formula & space group & case & functional & remark & result & observed \\
\hline
Zn$_3$Se$_2$S & Cc & S interstitial & r²SCAN with HSE06 band edges & further charges may be stable & (0/2-) transition level above the valence band 2.67 eV; (0/2-) transition level below the conduction band 0.00 eV & - \\
CSi$_7$ & P$\bar{4}$m2 & +3% uniaxial strain along [110] & DFT (r2SCAN) & - & avg. transverse strain ε$_T$ -0.729 % & - \\
WMoMn$_2$P$_4$ & P$\bar{6}$m2 & - & r²SCAN with spin–orbit coupling & - & MAE/V 2.48 MJ/m³; magnetic anisotropy ΔE 0.86 meV per magnetic atom & - \\
Na$_2$PbI$_4$ & Cmmm & Eu incorporated on the Na sublattice & DD-RSH-CAM & - & (3-/4-) transition level above the valence band 4.32 eV; (3-/4-) transition level below the conduction band 0.07 eV & - \\
Ti$_5$Ta & P$\bar{6}$2m & +2.4% uniaxial strain along [0001] & PBEsol+SOC & - & density of states N(E) averaged over approximately E$_F$ ± 0.2 eV 1.501 states/eV per atom; strain energy 4.477 meV per atom; uniaxial stress (+ tensile, − compressive) 3.554 GPa & - \\
TiTaMn$_4$ & P6$_3$mc & double counting: fixed, bands: pbesol, kelvin: 600 & PBEsol+DMFT at 600 K with a fixed double counting, paramagnetic & - & PM-state E$_{gap}$ (DMFT) 0.0 eV; DMFT mass enhancement 1.87; electronic specific heat coefficient γ per formula unit from dynamical mean-field theory 53.3 mJ/(mol K²); long-lived local magnetic moment (DMFT) 1.01 μB; instantaneous local moment (DFT+DMFT) 2.3 μB & - \\
Zr2Ta2AgAu & P4mm & - & HSEsol & - & calculated band-gap energy 0.0 eV & - \\
NiFe2O4 & P4122 & temperature: 300 & Boltzmann equation in the hybrid HSE06 & without scattering by spins & average lattice thermal conductivity at room temperature (HSE06) 25.1 W/m·K; phonon thermal conductivity κ$_{ph}$ in the direction where it is lowest, from the Boltzmann equation with HSE06 at room temperature 24.50 W/m·K; ratio of κ$_L$ along the most conductive direction to that along the least conductive at room temperature (Boltzmann transport, HSE06) 1.07 & NiFe2O4 (Fd-3m): thermal conductivity 12.3 W/(m K) (polycrystal, 93.3% dense, 300 K, laser flash diffusivity) \\
KPbPmBr6 & P-31c & - & r²SCAN+rVV10 shifted to the HSE06 gap & - & RI (long-wavelength limit) 1.88; high-frequency relative permittivity 3.53; optical constant n at 589 nm 1.94; birefringence Δn at long wavelengths 0.045; birefringence at 589 nm 0.054; V-number 22 & - \\
VMnIr6 & P-6m2 & - & DFT (r2SCAN) & - & bulk modulus K 315 GPa & - \\
CuAu-I GaAlAs$_2$ & - & n-type conduction & HSE06 with spin–orbit coupling & - & thermoelectric power at 900 K and a carrier density of 1e+18 cm⁻³ -567 μV K⁻¹; thermoelectric power at 900 K and a carrier density of 1e+19 cm⁻³ -374 μV K⁻¹; thermoelectric power at 900 K and a carrier density of 1e+20 cm⁻³ -212 μV K⁻¹; thermoelectric power at 900 K and a carrier density of 1e+21 cm⁻³ -105 μV K⁻¹ & - \\
Sn$_2$Cu$_2$Sm & P4/nmm & - & r²SCAN, with faces that a learned potential relaxed and DFT didn't & - & E$_{form}$ of a 5 nm particle from MLFF-relaxed slabs not re-relaxed in DFT -0.245 eV per atom & - \\
YNiIn & P6$_3$/mmc & - & PET-OMat-S (machine-learned potential) & - & Debye temperature derived from elastic moduli 221.3 K & - \\
MgRh5Zn6 & Immm & - & DFT (r2SCAN) & - & ρλ figure of merit along the worst transport axis 18.0 ×10⁻¹⁶ Ω m² & - \\
CoFeO(PO$_4$) & Pnma & - & r²SCAN+U shifted to the HSE06 gap & - & refractive index at 589 nm for light polarized along a 2.12; real part of the refractive index for E ∥ b at 589 nm 1.91; index of refraction along c at a wavelength of 589 nm 1.96 & - \\
Ca$_2$AgAu$_3$Ge$_4$ & P$\bar{4}$m2 & - & DFT (r2SCAN) & - & calculated band-gap energy 0.0 eV & - \\
YRhIn$_2$ & Cmcm & - & DFT (r2SCAN) & - & ε$_2$ at 0.5 eV excluding the intraband (Drude) term 44; ε$_2$ at 0.75 eV excluding the intraband (Drude) term 40; ε$_2$ at 1 eV excluding the intraband (Drude) term 25; ε$_2$ at 1.25 eV excluding the intraband (Drude) term 22; ε$_2$ at 1.5 eV excluding the intraband (Drude) term 17; ε$_2$ at 2 eV excluding the intraband (Drude) term 15 & - \\
Y5Sn4 & P63/mcm & - & DFT (r2SCAN) & - & volume-normalised absorption cross-section of a small spherical particle in water over 400–700 nm 16 μm²/μm³; volume-normalised absorption cross-section of a small spherical particle in water over 700–1350 nm 6.3 μm²/μm³ & - \\
LiSr$_3$Be$_3$(BO$_3$)$_3$F$_4$ & R3m & - & DFT (r2SCAN) & - & EFG tensor eigenvalue V$_{zz}$ for Li 0.153 ×10²¹ V/m²; electric field gradient asymmetry η at the lithium nucleus 0.00; Li quadrupolar coupling magnitude 0.148 MHz; highest Li NQR frequency 0.074 MHz; EFG tensor eigenvalue V$_{zz}$ for Sr -2.61 ×10²¹ V/m²; electric field gradient asymmetry η at the strontium nucleus 0.38 & - \\
MgHgCd$_2$Se$_4$ & I$\bar{4}$2m & at 300 K & r²SCAN+rVV10 & - & phonon thermal conductivity along the a axis 1.4 W/m·K; LTC along the b-axis 1.4 W/m·K; phonon thermal conductivity parallel to c 1.3 W/m·K & - \\
alpha-Ge$_3$N$_4$ & - & N-site vacancy, site 6c at 0.0 0.68 0.04 & r²SCAN with HSE06 band edges & further charges may be stable & (+/0) donor level above the valence band 1.85 eV; (+/0) donor level below the conduction band 1.94 eV; (0/-) acceptor level above the valence band 2.39 eV; (0/-) acceptor level below the conduction band 1.40 eV; (-/2-) double acceptor level above the valence band 3.76 eV; (-/2-) double acceptor level below the conduction band 0.04 eV & - \\
Hf$_2$CAs & P6$_3$/mmc & - & DFT (r2SCAN) & - & Hf 5d electron count per atom (filled states) 2.9; C 2p electron count per atom (filled states) 3.4; band center ε_2p − E$_F$ of occupied C states -3.44 eV; As 4s electron count per atom (filled states) 1.5; band center ε_4s − E$_F$ of occupied As states -11.27 eV; As 4p electron count per atom (filled states) 3.8 & - \\
K$_2$TeS$_3$ & P2$_1$/c & - & r²SCAN+rVV10 & - & EFG tensor eigenvalue V$_{zz}$ for Te -36.8 ×10²¹ V/m²; electric field gradient asymmetry η at the tellurium nucleus 0.05 & - \\
SrIr$_2$GaGe & P4/nmm & - & DFT (r2SCAN) & - & cell volume per atom 19 Å³ per atom & - \\